Calculated properties

When monoclinic Ta3Mo3C [P2_1/m] (ISPIN = 1) is calculated with r2SCAN, the V/N is 15.3 Å^3/atom.
When NiAu2Cu [Pmmm] is calculated with r²SCAN+rVV10, the V/N is 14.0 Å^3/atom.
We ran r2SCAN on cubic platinum silicide (PtSi) [Pm-3m] and found that its V/N is 14.3 Å^3/atom. Measurements on PtSi (Pnma) find a volume of 14.79 Å³/atom (diffraction).
We ran HSE06+D3 on triclinic Mo2O5(SO4) [P-1] and found that its V/N is 12.7 Å^3/atom.
We ran PBEsol+D3(BJ) on orthorhombic B2NP [Pmn2_1] (P = 9 GPa) and found that its V/N is 8.2 Å^3/atom.
When rhombohedral Ni7Co [R-3m] is calculated with HSE06 (remark: doubtful), the V/N is 11.3 Å^3/atom.
When orthorhombic Pa2O2Cl5 [Cmmm] is calculated with r²SCAN+rVV10, the V/N is 27.1 Å^3/atom.
We ran PET-OMAD-S (machine-learned potential) on tetragonal TiRhAl6 [P4/mmm] and found that its V/N is 14.9 Å^3/atom.
We ran GFN1-xTB (tight binding) on Sn3Si2 [R3m] (-0.8% uniaxial strain along [11-20]) and found that its V/N is 28.6 Å^3/atom.
When tetragonal Pt5NiAg4 [P4/mmm] is calculated with BEEF-vdW, the V/N is 16.4 Å^3/atom.
When Zr3CuAu2Ga3Sn3 [P-1] (-2% biaxial strain in the (010) plane) is calculated with r2SCAN, the V/N is 18.5 Å^3/atom.
We ran r²SCAN+D4 on rhombohedral antimony phosphide (SbP) [R3m] and found that its V/N is 23.1 Å^3/atom.
We ran r²SCAN+U+rVV10 on triclinic MgNiCo5O12 [P1] and found that its V/N is 9.8 Å^3/atom.
When tetragonal Pt3Ge [I4/mcm] is calculated with r2SCAN, the V/N is 15.3 Å^3/atom.
We ran r2SCAN on tetragonal Ca2Rh3PtSb4 [P-4m2] and found that its V/N is 21.6 Å^3/atom.
When orthorhombic LiWSbO6 [Pbcn] is calculated with r2SCAN, the V/N is 11.4 Å^3/atom.
We ran r2SCAN on tetragonal Mn6NiRh [P4/mmm] and found that its V/N is 13.4 Å^3/atom.
We ran r2SCAN on SrCaO2 [I41/amd] (-1.5% uniaxial strain along [110]) and found that its V/N is 15.4 Å^3/atom.
When orthorhombic bismuth trifluoride (BiF3) [Cmcm] is calculated with rVV10 (remark: doubtful: two programs disagree under rVV10), the V/N is 13.9 Å^3/atom. Experiment gives BiF3 (Fm-3m) a volume of 12.09 Å³/atom (295 K, diffraction).
When tetragonal Zr3Rh2Cu [P4/mmm] is calculated with r2SCAN, the V/N is 17.5 Å^3/atom.
When tetragonal ordered LiZr0.5Ti0.5RhSn [P-4m2] is calculated with r2SCAN, the V/N is 16.1 Å^3/atom.
We ran r2SCAN on Nd2Tb4O8(O2) [C2/m] and found that its V/N is 14.1 Å^3/atom.
We ran r²SCAN+rVV10 on orthorhombic ordered Rb2AuSb0.5P0.5 [Amm2] and found that its V/N is 33.7 Å^3/atom.
When cubic barium hexafluorostannate (BaSnF6) [Fm-3m] (-1.6% equibiaxial strain in (001)) is calculated with PET-MAD-S 1.6 (machine-learned potential), the V/N is 23.3 Å^3/atom.
When tetragonal Sn2TiO4 [P4_2/mbc] is calculated with B3LYP, the V/N is 16.1 Å^3/atom.
When tetragonal CH4N2Se [P-42_1m] (+1% equibiaxial strain in (001)) is calculated with rVV10, the V/N is 14.0 Å^3/atom.
When rhombohedral TiTa3V2N6 [R32] is calculated with HSE06, the V/N is 9.6 Å^3/atom.
When orthorhombic Ti2NbSb [Ama2] (-2.25% equibiaxial strain in (001)) is calculated with PBEsol, the V/N is 17.0 Å^3/atom.
We ran r2SCAN on Föppl-structure lithium peroxide and found that its V/N is 8.0 Å^3/atom. Measurements on it find a volume of 8.47 Å³/atom (diffraction).
When Y2Pt3Pd3 [Pmmm] is calculated with SevenNet-l3i5 (machine-learned potential), the V/N is 17.7 Å^3/atom.
When LuIrAl [P-62m] (-2.4% biaxial strain in the (0001) plane) is calculated with HSE12s+SOC, the V/N is 18.1 Å^3/atom.
We ran r2SCAN on tetragonal HfNi4 [P4/mmm] and found that its V/N is 12.2 Å^3/atom.